Calculated properties

According to DFT-r2SCAN, PtSnTe (P2₁3, cubic) has a formation energy relative to the convex hull of 14 meV per atom, a cohesive energy E_c of 4.29 eV per atom, a calculated density of 10.46 g/cm³ and a ΔH_f (incl. SOC) of -0.532 eV per atom. According to HSE06+SOC, valence-band holes in delafossite AgAlO₂ (R3̄m, rhombohedral) has a thermopower at 600 K for a doping level of 1e+18 cm⁻³ of 817 μV K⁻¹, a thermopower at 600 K for a doping level of 1e+19 cm⁻³ of 619 μV K⁻¹, a thermopower at 600 K for a doping level of 1e+20 cm⁻³ of 421 μV K⁻¹ and a thermopower at 600 K for a doping level of 1e+21 cm⁻³ of 223 μV K⁻¹. According to DFT-r2SCAN, FrHPO₃F (P1̄, triclinic) has a formation energy relative to the convex hull of 0.0 meV per atom, a calculated density of 4.43 g/cm³ and a ΔH_f (incl. SOC) of -2.266 eV per atom. At the DFT-HSE06 level, Zn2Al2S5 (P21) shows a calculated bandgap energy of 4.27 eV. At the GW (G0W0@r2SCAN) level, Cu₂MgSiSe₄ (Pmn2₁, orthorhombic) shows a quasiparticle renormalization factor Z at the VBM of 0.72 and a renormalisation factor Z at the conduction-band minimum of 0.79. According to DFT-r2SCAN, Ti₄IrRh₃Sb₄ (P4̄3m, cubic) has a longitudinal wave speed c_L in a polycrystal of 5.351 km/s, a transverse sound velocity v_t of the polycrystalline aggregate of 2.745 km/s and a Debye temperature from elastic constants of 342.6 K. At the DFT-HSE06 level, TiSnN₂H₂ (P4mm, tetragonal) shows a calculated bandgap energy of 0.00 eV. At the DFT-r2SCAN level, ScIn₃O₃ (R3̄, rhombohedral) shows an E_form of -1.87 eV per atom. According to DFT-r2SCAN, Mg₂SiGeBi₄ (I4̄, tetragonal) (remark: without LO-TO splitting) has an ω_max(Γ) of 296 cm⁻¹. According to r2SCAN+U, CoMnTeO₆ (P4₂nm, tetragonal) has a shear elastic modulus of 101 GPa, a Young's modulus E of 261 GPa, a negative ratio of transverse to axial strain of 0.29, a calculated density of 5.98 g/cm³, a bulk modulus of elasticity of 201 GPa and a universal elastic anisotropy index of 1.2. At the DFT-r2SCAN level, Bi(SO₃)F (P2₁/m, monoclinic) shows a formation energy relative to the convex hull of 105 meV per atom, a cohesive energy E_c of 3.99 eV per atom, a calculated density of 4.91 g/cm³ and a ΔH_f (incl. SOC) of -1.452 eV per atom. According to DFT-r2SCAN, NbCo6Ga5 (Cmmm) has a C44 of 102 GPa, a C55 of 111 GPa and a C66 of 54.7 GPa. According to DFT-r2SCAN, Mg₆GaSn (P4/mmm, tetragonal) has a Mg–Ga nearest-neighbor distance of 3.04 Å, a first-neighbor distance r(Mg–Mg) of 3.04 Å and a Mg–Sn nearest-neighbor distance of 3.10 Å. According to DFT-r2SCAN, a (1 0 0) slab of TbNiGa (Pnma, orthorhombic) (terminated by half a plane of Tb, with Tb beneath) has a work function of 2.77 eV. At the DFT-r2SCAN level, alpha-Zr(SO₄)₂ shows a shear elastic modulus of 41.2 GPa, a Young's modulus E of 106 GPa, a negative ratio of transverse to axial strain of 0.29, a calculated density of 3.63 g/cm³, a bulk modulus of elasticity of 82.3 GPa and a universal elastic anisotropy index of 0.19. In experiments on Zr(SO4)2 (Pnma), the density is 3.71 g/cm³ (α, single crystal, direct density measurement). According to DFT-r2SCAN, β-Si₃N₄ (+0.5% biaxial strain in the (0001) plane) has a lowest zone-center optical phonon frequency (negative if imaginary) of 188.2 cm⁻¹, a directionally averaged lattice thermal conductivity κ_L at room temperature of 200.8 W m-1 K-1, a κ_lat ⊥ c at room temperature of 140.8 W m-1 K-1, a κ_ph ∥ c at room temperature of 320.8 W m-1 K-1 and an average κ_L at room temperature (isotopically pure) of 211.5 W m-1 K-1. Measurements on unstrained Si3N4 (P63/m) find a thermal conductivity of 29 W/(m K) (ceramic, hot-pressed sintered body) and a thermal conductivity of 69 W/(m K) (in the basal plane, 300 K). Measurements on unstrained Si3N4 (β, P63/m) find a thermal conductivity of 180 W/(m K) (along c, individual grain in sintered ceramic, thermoreflectance microscopy). According to r2SCAN+rVV10, GeSe(001) grown on AlGaAs₂(001) [zincblende (100)] has a work of separation W_sep of 0.54 J m-2, a shortest distance across the interface of 2.39 Å and an interface dipole potential of -0.31 eV. At the DFT-r2SCAN level, Ti₃Ni₂Au₃ (P6̄2m, hexagonal) shows an ε_2^inter(0.5 eV) of 55, an ε_2^inter(0.75 eV) of 43, an ε_2^inter(1 eV) of 42, an ε_2^inter(1.25 eV) of 34, an ε_2^inter(1.5 eV) of 23 and an ε_2^inter(2 eV) of 27. At the DFT-r2SCAN level, TiNi₁₂ (I4/mmm, tetragonal) shows a D(E_F) of 1.26 per eV per atom. According to DFT-r2SCAN, TmNiGe (Pnma) has a C44 of 83.4 GPa, a C55 of 71.1 GPa and a C66 of 62.0 GPa. At the r2SCAN+rVV10 level, Y3Zr2N4 (P-3m1) shows a volume of 15.1 A^3/atom. According to r2SCAN+SOC, DyCuSn (P63/mmc) (remark: The undoped crystal's own electrons and holes change the coefficient by 10 μV/K or more up to 10²¹ per cm³ at 300 K, up to 10²¹ at 600 K and up to 10²¹ at 900 K, and the second set's often at heavier doping and lower temperature too. Those values, of which some even have their sign reversed, hang on the overlap, and on giving electrons and holes the same relaxation time. r2SCAN can close a real gap. In the DFT code and without spin-orbit coupling, HSE06 gives these bands no gap) has a thermopower S (undoped, T = 300 K) of -3 μV K⁻¹, a thermopower S (undoped, T = 600 K) of -7 μV K⁻¹ and a thermopower S (undoped, T = 900 K) of -11 μV K⁻¹. According to HSE06+SOC, valence-band holes in CdZnS₂ (Pna2₁, orthorhombic) has a thermopower at 900 K for a doping level of 1e+18 cm⁻³ of 727 μV K⁻¹, a thermopower at 900 K for a doping level of 1e+19 cm⁻³ of 528 μV K⁻¹, a thermopower at 900 K for a doping level of 1e+20 cm⁻³ of 333 μV K⁻¹ and a thermopower at 900 K for a doping level of 1e+21 cm⁻³ of 152 μV K⁻¹. At the DFT-HSE06 level, FeNpBr6 (P-31m) shows a calculated bandgap energy of 2.72 eV. According to DFT-r2SCAN, AgZn₄Ga₃ (C2/m, monoclinic) has a C46 of -0.5 GPa. According to r2SCAN+rVV10, BaSbAs₂ (C2/m, monoclinic) has a C44 of 16.5 GPa, a C55 of 30.8 GPa, a C66 of 29.3 GPa, a C15 of 3.2 GPa, a C25 of 0.1 GPa and a C35 of 2.1 GPa. According to r2SCANh, NaSrCaGeN₃ (C2/m, monoclinic) has a total magnetic moment per atom of 0.00 μ_B/atom. At the DFT-r2SCAN level, a (1 0 0) slab of Sr₃Ag₄Ga₄ (Immm, orthorhombic) shows a surface energy γ of 0.82 J m-2. At the DFT-r2SCAN level, Y₂Pt (C2/m, monoclinic) shows an Y 4d electron count per atom (filled states) of 2.0, a centroid of the occupied Y 4d PDOS (E_F = 0) of -1.91 eV and a Pt 5d electron count per atom (filled states) of 9.0. According to DFT-r2SCAN, Y₁₂Co₆Al (Im3̄, cubic) has a magnetic moment at the Y site of -0.13 μ_B and a magnetic moment at the Co site of 1.04 μ_B. At the DFT-r2SCAN level, Sc₂Ni₃Ru (R3̄m, rhombohedral) shows an absolute value of the nuclear quadrupole coupling constant of nickel of 9.28 MHz, a frequency of the uppermost Ni NQR line of 4.86 MHz, an EFG V_zz (Ru) of -7.51 ×10²¹ V/m², an asymmetry parameter of the electric field gradient at Ru of 0.00, an absolute value of the nuclear quadrupole coupling constant of ruthenium of 83.6 MHz and a frequency of the uppermost Ru NQR line of 25.1 MHz. At the r2SCAN+SOC level, holes in baddeleyite-type TiO2 (P21/c) shows a thermopower at room temperature for a doping level of 1e+18 cm⁻³ of 652 μV K⁻¹, a thermopower at room temperature for a doping level of 1e+19 cm⁻³ of 455 μV K⁻¹, a thermopower at room temperature for a doping level of 1e+20 cm⁻³ of 271 μV K⁻¹ and a thermopower at room temperature for a doping level of 1e+21 cm⁻³ of 120 μV K⁻¹.